Calculated properties

1. orthorhombic HfPt2Zn (Pmmn): r2SCAN meta-GGA G 63.6 GPa, Young's modulus 172 GPa, Poisson ratio 0.36, mass density 16.5 g/cm³, K 199 GPa, elastic anisotropy index Aᵁ 0.87
2. Ca2Ta2O7(100) (Fd-3m) on top of BN(110) (F-43m): r²SCAN+rVV10 separation work 1.12 J m⁻², minimum distance across the interface d_min 1.41 Å, interface dipole 0.0329 eV
3. La2BiSbTe2 (P-4m2): r²SCAN+rVV10 theoretical band gap including spin-orbit coupling 0.00 eV
4. cubic TaNi3 (Pm-3n): r2SCAN meta-GGA mass density 12.08 g/cm³, mean nearest-neighbor separation 2.374 Å, lattice parameter a 4.613 Å, avg. NN distance at the Ta site (12 neighbors) 2.579 Å
5. Ti3Rh4Zn (P4/mmm): r2SCAN meta-GGA imaginary part of the interband dielectric function at 3 eV 27, imaginary part of the interband dielectric function at 5 eV 11
6. Bi2Sb2Ga2Te9, Ge substituting for Sb in a sheet, 1 in 4: DFT-LDA (remark: doubtful: it includes the strain energy of another functional's geometry) energy of substitution 0.75 eV
7. tetragonal KBa2AcF8 (I-4m2): r2SCAN meta-GGA m_e* 0.53 m0
8. SeS (P1), Sb substituting for Se (site 1 of 3), 1 in 12: rVV10 theoretical largest E_g near the Fermi energy 0.728 eV, theoretical E_gap (HOMO-LUMO) 0.000 eV
9. rhombohedral Ba7Ir12B12 (R-3m): r2SCAN meta-GGA mean Bader effective charge Q_B of Ba 1.25 e, mean Bader effective charge Q_B of Ir -0.69 e, mean Bader effective charge Q_B of B -0.01 e
10. triclinic La2CoRuO8 (P-1): HSE06 hybrid DFT max. abs. magnetic moment per Co atom (within atomic spheres) 1.74 μB, max. abs. magnetic moment per Ru atom (within atomic spheres) 0.43 μB, max. abs. magnetic moment per O atom (within atomic spheres) 0.22 μB
11. monoclinic Co3PdNi4 (Cm): HSE06 hybrid DFT magnetic moment 1.22 Bohr magnetons per atom
12. orthorhombic MgCd4SSe4 (Imm2): DFT (PBEsol) m_e* 0.09 m0
13. CsBi2CuS4 (Cmc21): r²SCAN+rVV10 DOS effective mass m_d* of the conduction band 0.80 m0, effective density of states at the conduction band edge at 300 K 1.8e+19 per cm³, energy distance from the lowest conduction band to the next 0.00 eV, hole mass 1.7 m0, hole density-of-states effective mass 2.9 m0, valence band effective density of states N_v at 300 K 1.2e+20 per cm³
14. C10H12Br2O4 (P21/c): r²SCAN+rVV10 mean C Bader volume 9.0 Å^3, mean H Bader volume 5.7 Å^3, mean O Bader volume 15.6 Å^3, mean Br Bader volume 33.4 Å^3
15. fcc Ir (Fm-3m), -1.5% biaxial strain in the (110) plane: DFT (PBEsol) theoretical bandgap energy 0.00 eV [measured: unstrained Ir (Fm-3m): band gap 0 eV (a metal, no gap)]
16. Pb4SiGe3 (P3m1): PET-OMAD-S (machine-learned potential) cell volume per atom 31.2 Å³ per atom